Calculations on CsRh$_5$Se$_8$ (C2/m) with r²SCAN shifted to the HSE06 gap yield a refractive index at long wavelengths of 4.11, an electronic permittivity of 16.9, a refractive index at 589 nm of 4.37, a birefringence at long wavelengths of 0.415, a birefringence at 589 nm of 1.267 and an onset of direct absorption at 1 per μm of 1.31 eV. With r²SCAN+rVV10, we obtain for TaSe$_2$ (R-3m) a calculated layer band gap of 0.00 eV. With r²SCAN+rVV10, we obtain for BaHfSeS2 (P4/mmm) an energy above hull of 58 meV/atom, a cohesive energy of 5.59 eV/atom, a density of 5.91 g/cm³ and a formation energy with spin-orbit coupling of -2.036 eV/atom. Calculations on Sr$_2$ErMoO$_6$ (P2$_1$/c) with HSE06 (remark: 4f levels left out) yield a calculated band gap of 1.21 eV. With r²SCAN, we obtain for TaCo3B2 (P6/mmm) an electrons per atom (filled shells, Ta 5d) of 3.9, a band centre from the Fermi level (filled shells, Ta 5d) of -3.18 eV, an electrons per atom (filled shells, Co 3d) of 7.8, a band centre from the Fermi level (filled shells, Co 3d) of -2.60 eV, an electrons per atom (filled shells, B 2p) of 2.7 and a band centre from the Fermi level (filled shells, B 2p) of -4.87 eV. Calculations on C$_6$H$_{12}$CaN$_4$O$_9$S$_2$ (P-1) with r²SCAN+rVV10 yield a gap slope with pressure of -11.6 meV/GPa, a calculated gap slope with log volume of 0.33 eV, a calculated least direct gap slope with log volume of 0.33 eV and a hydrostatic bulk modulus of 28.1 GPa. With r²SCAN+rVV10, we obtain for BaZnInBi$_2$ (C2/m) a mean Bader charge (Ba) of 1.29 e, a mean Bader charge (Zn) of 0.05 e, a mean Bader charge (In) of 0.12 e and a mean Bader charge (Bi) of -0.73 e. Calculations on P2Se (P21/m) (at 300 K) with r²SCAN+rVV10 yield a cubic forces at classical thermal displacements percent of harmonic of 16, a four phonon percent of heat carrying phonons scattering of 8 and a tunnelling percent of conductivity of 1. With HSE06+D3, we obtain for ordered Li$_2$CdSiTe$_{0.5}$Se$_{3.5}$ (Pm) a calculated band gap of 2.55 eV. Calculations on holes in Sr$_3$SbBO$_3$ (P6$_3$/mmc) with r²SCAN+SOC yield a highest power factor over relaxation time (300 K) of 14 ×10¹⁰ W/(m K² s), a highest power factor over relaxation time (600 K) of 28 ×10¹⁰ W/(m K² s) and a highest power factor over relaxation time (900 K) of 35 ×10¹⁰ W/(m K² s). Calculations on Ca2Rh5ZnP2 (P4/mbm) with r²SCAN yield a mean Bader basin volume (Ca) of 11.7 Å³, a mean Bader basin volume (Rh) of 18.5 Å³, a mean Bader basin volume (Zn) of 14.2 Å³ and a mean Bader basin volume (P) of 13.0 Å³. Calculations on CsCO$_3$ (P2$_1$/c) with r²SCAN yield an energy above hull of 52 meV/atom, a cohesive energy of 4.89 eV/atom and a density of 3.59 g/cm³. In experiments on CdTe (zincblende, F-43m), the electron mass is 0.11 m_e (300 K). With r²SCAN+rVV10, we obtain for CdTe (Pmmn) an electron effective mass of 0.14 electron masses. Calculations on C15H11Cl2N3O2S (P-1) with r²SCAN+rVV10 yield an electrons per atom (filled shells, N 2p) of 3.4, a band centre from the valence band top (filled shells, N 2p) of -6.39 eV, an electrons per atom (filled shells, S 3p) of 4.4, a band centre from the valence band top (filled shells, S 3p) of -1.48 eV, an electrons per atom (filled shells, Cl 3p) of 5.1 and a band centre from the valence band top (filled shells, Cl 3p) of -3.38 eV. In experiments on CaZrO3 (Pm-3m), the volume is 12.99 Å³/atom (diffraction). With GGA-PBEsol, we obtain for cubic CaZrO3 (Pm-3m) a volume of 13.8 Å³ per atom. Calculations on LuScO2S (P4mm) with WC yield a volume of 16.3 Å³ per atom. Calculations on glassy Co$_{62}$B$_{28}$Si$_{10}$ with r²SCAN (remark: a learned potential made the glass; this method failed its lab check) yield a vibrational thermal conductivity at 300 K of 0.90 W/(m K). Calculations on Fe2IrO6 (P42/mnm) with r²SCAN+U yield a sizes of spin moments (with spin-orbit coupling, Fe) of 3.84 μB and a sizes of spin moments (with spin-orbit coupling, Ir) of 0.49 μB. With r²SCAN+U, we obtain for Fe2SiO4 (R-3) a vibrational free energy (50 K) of 76 meV/atom, a vibrational free energy (100 K) of 75 meV/atom, a vibrational free energy (200 K) of 68 meV/atom, a vibrational free energy (298 K) of 55 meV/atom, a vibrational free energy (600 K) of -21 meV/atom and a vibrational free energy (1000 K) of -176 meV/atom. With r²SCAN, we obtain for the interface between palladium silicide and cadmium sulfide (10-10) an interface energy of 1.14 J/m². With r²SCAN, we obtain for W3Ir5 (Cmmm) a states at Fermi level with spin-orbit coupling of 0.57 per eV per atom and a cohesive energy with spin-orbit coupling of 7.10 eV/atom. With r²SCAN with HSE06 band edges, we obtain for a Si$_{\mathrm{Al}}$ center in ordered Ga$_{0.5}$Al$_{0.5}$F$_3$ (R-3) (remark: further charges may be stable) a transition level above valence band (+1/0) of 7.01 eV and a transition level below conduction band (+1/0) of 1.92 eV. Calculations on a film of boron phosphide (110) on barium selenide (100) with r²SCAN+rVV10 with HSE06 band edges yield a valence offset (film less substrate) of 1.14 eV and a conduction offset (film less substrate) of 0.423 eV. With r²SCAN, we obtain for InSb(P$_2$O$_7$)$_2$ (Pna2$_1$) a largest shear thickness coupling k2 of 0.0 %, a largest clamped film e31f of 0.05 C/m² and a largest harvesting figure of 0.05 GPa. Calculations on Ca$_3$Mn$_2$AmO$_8$ (P4mm) with HSE06 yield a sizes of the largest moments within atomic spheres (Am) of 5.26 μB and a sizes of the largest moments within atomic spheres (Mn) of 3.05 μB. With r²SCAN+rVV10 with HSE06 band edges, we obtain for a film of indium phosphide (110) on indium vanadate (001) a valence offset (film less substrate) of 2.16 eV and a conduction offset (film less substrate) of -1.11 eV. With HSE06, we obtain for ordered K$_{0.5}$Na$_{0.5}$AgC$_2$N$_2$ (P2/m) (at 4 GPa) (remark: without LO-TO splitting) a highest zone-center phonon of 2265 cm⁻¹. With HSE06, we obtain for InGeTe (R-3m) a calculated layer band gap of 0.76 eV. Calculations on Pd3S4 (Fd-3m) with PBEsol+DMFT at 600 K with a fixed double counting yield a magnetic ions' share of the states at the poorer edge of the gap by DMFT, taken as 0 if there is no gap or a wide band sets it of 0.00 %. Calculations on Na2BaCoV2O8 (P-3) with r²SCAN+U (remark: without LO-TO splitting) yield a highest zone-center phonon of 905 cm⁻¹. Calculations on Ba2BiGaO6 (Fm-3m) with HSE06 yield a calculated least direct gap of 0.31 eV, a calculated band gap with spin-orbit coupling of 0.35 eV and a calculated least direct gap with spin-orbit coupling of 0.35 eV. Calculations on C20H12AgN3O3 (P-1, #2) with r²SCAN+rVV10 shifted to the HSE06 gap yield a refractive index at long wavelengths of 1.97, an electronic permittivity of 3.87, a refractive index at 589 nm of 2.11, a birefringence at long wavelengths of 0.769, a birefringence at 589 nm of 0.999 and an onset of direct absorption at 1 per μm of 3.01 eV.